formula; space group; system; functional; remark; highest Γ-point phonon frequency [cm⁻¹]; lab value
MgTi2C; R-3m, no. 166; -; GGA-PBEsol; without LO-TO splitting; 655; -
ordered Rb2Te0.5Se0.5; P4/mmm, no. 123; -; DFT-LDA; without LO-TO splitting; 104; -
MgCrTi(PO4)3; R3c, no. 161; -; r2SCAN+U; without LO-TO splitting; 1251; -
Ag2Sn3; P-3m1; on the lattice of Ag2In3; r²SCAN; without LO-TO splitting; 148; -
BaSrGa4O8; Imm2, no. 44; -; r²SCAN; without LO-TO splitting; 792; -
MoZn2Al; P4/mmm, no. 123; -; GGA-PBEsol; without LO-TO splitting; 340; -
Nb5TiC3N3; P3m1, no. 156; -; PET-OMat-S (machine-learned potential); without LO-TO splitting; 656; -
Gd2Pd2O5; P4_2/m, no. 84; -; r²SCAN; without LO-TO splitting; 604; -
Ba2MoO3F4; Cc; -; r²SCAN; without LO-TO splitting; 948; -
MoRh2; Immm, no. 71; -; HSE; without LO-TO splitting; 223; -
Sr2BaAl; P4mm, no. 99; with the lattice vectors of Sr2CaAl; SevenNet-0 (machine-learned potential); "doubtful: it relaxed to a cell whose proportions differ from the given one's by over 8%; without LO-TO splitting"; 160; -
LaCo2Ga; R-3m, no. 166; -; GGA-PBEsol; without LO-TO splitting; 275; -
rock-salt indium(II) selenide; Fm-3m, no. 225; -; r²SCAN; "has imaginary modes; without LO-TO splitting"; 91; InSe (γ (3R), R3m): highest zone-centre phonon 225 cm⁻¹ (single crystal, A1 nonpolar mode, Raman scattering)
sphalerite zinc monoselenide; -; -; DFT-LDA; without LO-TO splitting; 220; highest zone-centre phonon 205 cm⁻¹ (zinc blende, powder, 300 K, Raman scattering)
IrCo7; Fm-3m, no. 225; -; HISS; without LO-TO splitting; 307; -
LaSc2AlN4; R3m, no. 160; -; PET-OMAD-S (machine-learned potential); without LO-TO splitting; 633; -
Pd3TeSe5; R3, no. 146; -; MACE-MPA-0 (machine-learned potential); without LO-TO splitting; 186; -
MnVF4; P2_1/c, no. 14; -; r2SCAN+U; without LO-TO splitting; 486; -
CsBrCl2; P63/mmc; -; r²SCAN; without LO-TO splitting; 294; -
Pt2AuAl; P4/mmm, no. 123; with the lattice vectors of Pt2CuAl; MACE-MPA-0 (machine-learned potential); without LO-TO splitting; 264; -
Li2Al2SiS6; Cc, no. 9; -; SevenNet-0 (machine-learned potential); without LO-TO splitting; 511; -
RhCu; P4/nmm, no. 129; -; GGA-PBEsol; without LO-TO splitting; 263; -
Mg2Pd3Sb; P-3m1, no. 164; (0001) biaxial strain, ε = -1.2%; HSE; without LO-TO splitting; 266; -
CsLiO; P4/nmm, no. 129; -; GGA-PBEsol; without LO-TO splitting; 551; -